Task: estimate the r2SCAN result for the (0001) face of CeMg2Ni9 [R-3m] (terminated by half a plane of Ni, with Mg beneath).
Answer: surface energy per unit area 1.90 J m-2

Q: What does r2SCAN+rVV10 give for Y8Ga3Te4Se [R-3m]?
A: The worst-axis resistivity scaling figure of merit ρ_0 × λ is 62.4 ×10⁻¹⁶ Ω m².

Task: estimate the r2SCAN shifted to the HSE06 gap result for PbGa2Sb2O7 [R32].
Answer: direct absorption edge (α = 1 μm⁻¹) 4.44 eV, calculated absorption onset relative to the band gap 0.75 eV, direct absorption edge (α = 10 μm⁻¹) 4.47 eV, optical absorption coefficient for vertical transitions at a wavelength of 589 nm 0.00 per μm and photovoltaic efficiency limit of a 0.5 μm film from direct optical transitions 0.0 %

Task: estimate the r2SCAN result for Sc3ZnAl3 [Imm2].
Answer: Sc 3d projected DOS at the Fermi level (states/eV per Sc atom) 1.01, Zn 3d projected DOS at the Fermi level (states/eV per Zn atom) 0.017 and Al 3p projected DOS at the Fermi level (states/eV per Al atom) 0.24

Q: What does r2SCAN+rVV10 give for RbKIn2Br4 [P2/m]?
A: The average Bader volume per Rb atom is 28.4 Å³, the average Bader volume per K atom is 22.4 Å³, the average Bader volume per In atom is 32.7 Å³ and the average Bader volume per Br atom is 44.2 Å³.

Task: estimate the r2SCAN result for Li3Ce3NpS8 [R-3m].
Answer: enthalpy of formation -2.02 eV atom⁻¹

Q: What does r2SCAN give for a neutral sulfur antisite on the hafnium site (S_Hf) in Hf2Zr2NbS10 [P-3m1] (vs. pure elements, 45 atoms/cell) (remark: doubtful: it includes the strain energy of another functional's geometry)?
A: The E_form is 7.24 eV.

Task: estimate the r2SCAN result for SrInGa3 [Cmcm].
Answer: electron occupation of the 5s subshell per indium atom 1.1, mean energy of the filled indium 5s states measured from the Fermi level -5.34 eV, electron occupation of the 5p subshell per indium atom 1.8, mean energy of the filled indium 5p states measured from the Fermi level -3.39 eV, electron occupation of the 4s subshell per gallium atom 1.1 and mean energy of the filled gallium 4s states measured from the Fermi level -6.71 eV

Q: What does r2SCAN+U give for CuMnV4O12 [C2]?
A: The magnetization M is 0.22 μ_B/atom.

Task: estimate the r2SCAN+SOC result for lithium substituting for copper (Li_Cu) (4-fold site) in Y2Cu3GaGe4 [C222] (site fraction 1/9) (remark: doubtful: it includes the strain energy of another functional's geometry).
Answer: energy of substitution -0.66 eV

Task: estimate the r2SCAN+D3(BJ) result for 2H-WS2 [P63/mmc] (ε_[1-100] = +1%, uniaxial).
Answer: mean atomic volume 18.1 Å^3/atom
Experiment gives unstrained WS2 (P63/mmc) a volume of 17.68 Å³/atom (diffraction).

Task: estimate the r2SCAN result for Ca9Sn3O2 [P-3m1].
Answer: modulus of rigidity (G) 43.0 GPa, elastic modulus (E) 99.6 GPa, negative ratio of transverse to axial strain 0.16, volumetric mass density 3.56 g/cm^3, bulk modulus (K) 48.7 GPa and universal anisotropy index (5G_V/G_R + K_V/K_R − 6) 0.07

Q: What does r2SCAN give for Ba3PdSn2O9 [P-3m1]?
A: The main component V_zz of the EFG tensor at Sn is 0.107 ×10²¹ V/m² and the η_Q(Sn) is 0.00.

Task: estimate the r2SCAN+U result for RaMn2O4 [P21/m].
Answer: mean atomic volume 14.5 Å^3/atom

Q: What does r2SCAN give for MnNi2Cu [P4/mmm]?
A: The Mn magnetic moment is 3.58 μB, the Ni magnetic moment is 0.72 μB and the Cu magnetic moment is -0.05 μB.

Q: What does r2SCAN give for BaCaSn [P4/nmm]?
A: The modulus of rigidity (G) is 17.1 GPa, the elastic modulus (E) is 42.8 GPa, the negative ratio of transverse to axial strain is 0.25, the volumetric mass density is 4.20 g/cm^3, the bulk modulus (K) is 28.4 GPa and the universal anisotropy index (5G_V/G_R + K_V/K_R − 6) is 0.35.

Task: estimate the r2SCAN result for the (111) surface of ScZr3Sb2 [P4mm].
Answer: surface energy per unit area 1.29 J m-2

Q: What does MS0 give for Mg3SnGe5P6 [Cm]?
A: The calculated bandgap is 0.00 eV.

Task: estimate the r2SCAN+rVV10 result for CaSn2P2 [R-3m].
Answer: electron occupation of the 5s subshell per tin atom 1.6, mean energy of the filled tin 5s states measured from the Fermi level -7.49 eV, electron occupation of the 5p subshell per tin atom 2.2, electron occupation of the 3p subshell per phosphorus atom 4.1 and mean energy of the filled phosphorus 3p states measured from the Fermi level -3.84 eV

Q: What does r2SCAN give for VW2Si6 [C222]?
A: The worst-axis resistivity scaling figure of merit ρ_0 × λ is 55.0 ×10⁻¹⁶ Ω m².

Task: estimate the r2SCAN+rVV10 result for C14H11ErN2O11 [P-1].
Answer: bulk elastic modulus 30 GPa

Q: What does r2SCAN give for SiO2 [Ibam]?
A: The CBM effective mass is 0.51 m0.
Experiment gives SiO2 (amorphous) an electron mass of 0.5 m_e (film, tunnelling effective mass, thermally grown thin oxide, Fowler-Nordheim tunnelling).

Task: estimate the r2SCAN result for Sr2CuAu [P21/m].
Answer: average Sr Bader charge 1.29 e, average Cu Bader charge -0.97 e and average Au Bader charge -1.60 e

Q: What does r2SCAN give for CsCl-type MnPd (biaxially strained by -3% in the (111) plane, cell otherwise fixed) (remark: not the ground state; doubtful)?
A: The average v_F is 5.672 10⁵ m/s.

Q: What does r2SCAN+U+rVV10 give for CsCoCl3 [P63/mmc] (300 K)?
A: The median group velocity of heat-carrying phonons along the direction of highest thermal conductivity is 2.3 km/s and the median heat-carrier lifetime in the most thermally conductive direction is 3.0 ps.

Q: What does r2SCAN+rVV10 give for SrCaZnSbAs [Cmc21]?
A: The 44 component of the elastic stiffness tensor in Voigt notation is 27.2 GPa, the 55 component of the elastic stiffness tensor in Voigt notation is 32.3 GPa and the 66 component of the elastic stiffness tensor in Voigt notation is 41.6 GPa.

Task: estimate the HSE06 result for B vacancy in Li3BN2 [P21/c].
Answer: (+3/+2) defect level above the top of the valence band 0.34 eV, (+3/+2) defect level below the bottom of the conduction band 4.36 eV, (+2/+1) defect level above the top of the valence band 1.47 eV, (+2/+1) defect level below the bottom of the conduction band 3.23 eV, (+1/0) defect level above the top of the valence band 2.67 eV and (+1/0) defect level below the bottom of the conduction band 2.04 eV

Q: What does r2SCAN give for melt-quenched amorphous W-Si (20 at.% Si, balance W) (remark: a learned potential made the glass)?
A: The c_v (harmonic, 100 K) is 0.103 J g⁻¹ K⁻¹, the c_v (harmonic, 150 K) is 0.128 J g⁻¹ K⁻¹, the c_v (harmonic, 200 K) is 0.140 J g⁻¹ K⁻¹, the c_v (harmonic, 250 K) is 0.147 J g⁻¹ K⁻¹, the c_v (harmonic, 300 K) is 0.152 J g⁻¹ K⁻¹ and the c_v (harmonic, 400 K) is 0.157 J g⁻¹ K⁻¹.

Q: What does r2SCAN give for Hf3V8In [R3m]?
A: The 11 component of the elastic stiffness tensor in Voigt notation is 178 GPa, the 12 component of the elastic stiffness tensor in Voigt notation is 78.9 GPa, the 13 component of the elastic stiffness tensor in Voigt notation is 79.5 GPa, the 33 component of the elastic stiffness tensor in Voigt notation is 174 GPa, the 44 component of the elastic stiffness tensor in Voigt notation is 45.9 GPa and the 14 component of the elastic stiffness tensor in Voigt notation is -3.8 GPa.

Task: estimate the HSE06 result for the (331) face of HgF2 [Fm-3m] (F-terminated, with Hg beneath, from the bulk band edges).
Answer: surface ionization potential (IP) 8.84 eV

Q: What does HSE06 give for Heusler MnFe2Si (biaxially strained by +3% in the (001) plane, cell otherwise fixed)?
A: The magnetization M is 2.09 μ_B/atom.
In experiments on unstrained MnFe2Si (Fm-3m), the saturation moment per atom is 0.625 μB (isothermal magnetization at 100 K).

Task: estimate the HSE06 result for K4FeTe3 [P21/m].
Answer: largest local moment 3.49 μB, J_s 0.00 T and magnetic energy difference ΔE = E_other − E_FM (lowest-energy other order) -2 meV per magnetic atom